First-principles data

Q: What does r2SCAN give for Ca3Sm2UP6 in C2/m?
A: The volume is 24.1 Å³ per atom.

Q: What does r²SCAN+U give for Sr4Ti4O11 in Amm2?
A: The volume is 12.7 Å³ per atom.

Task: estimate the r²SCAN+rVV10 result for TiCe3Tl3S8 in R-3m.
Answer: volume 27.9 Å³ per atom

Q: What does r²SCANh give for β-HfB2O5?
A: The volume is 8.4 Å³ per atom.

Task: estimate the r²SCAN+U+rVV10 result for Cs2MnCl4F2 in I4/mmm.
Answer: volume 26.3 Å³ per atom

Q: What does r²SCAN+U+rVV10 give for VF4 in P21/c?
A: The volume is 12.1 Å³ per atom.
As measured, it has a volume of 12.83 Å³/atom (diffraction).

Task: estimate the r2SCAN result for Sn8PdSr2 in P4/mmm.
Answer: volume 26.9 Å³ per atom

Q: What does BLYP give for GaZn2La3 in P4/mmm (biaxial ε∥ = +0.75%, (100) plane)?
A: The volume is 28.6 Å³ per atom.

Q: What does r2SCAN give for VCuRb2O4 in P2_1/c?
A: The volume is 18.7 Å³ per atom.

Task: estimate the r2SCAN result for NbZr2B6 in P6/mmm.
Answer: volume 9.9 Å³ per atom

Task: estimate the PET-MAD-S 1.6 (machine-learned potential) result for CuCs5Sb2 in R-3m.
Answer: volume 43.7 Å³ per atom

Task: estimate the r2SCAN result for Nb2SrAs2 in I4/mmm.
Answer: volume 22.2 Å³ per atom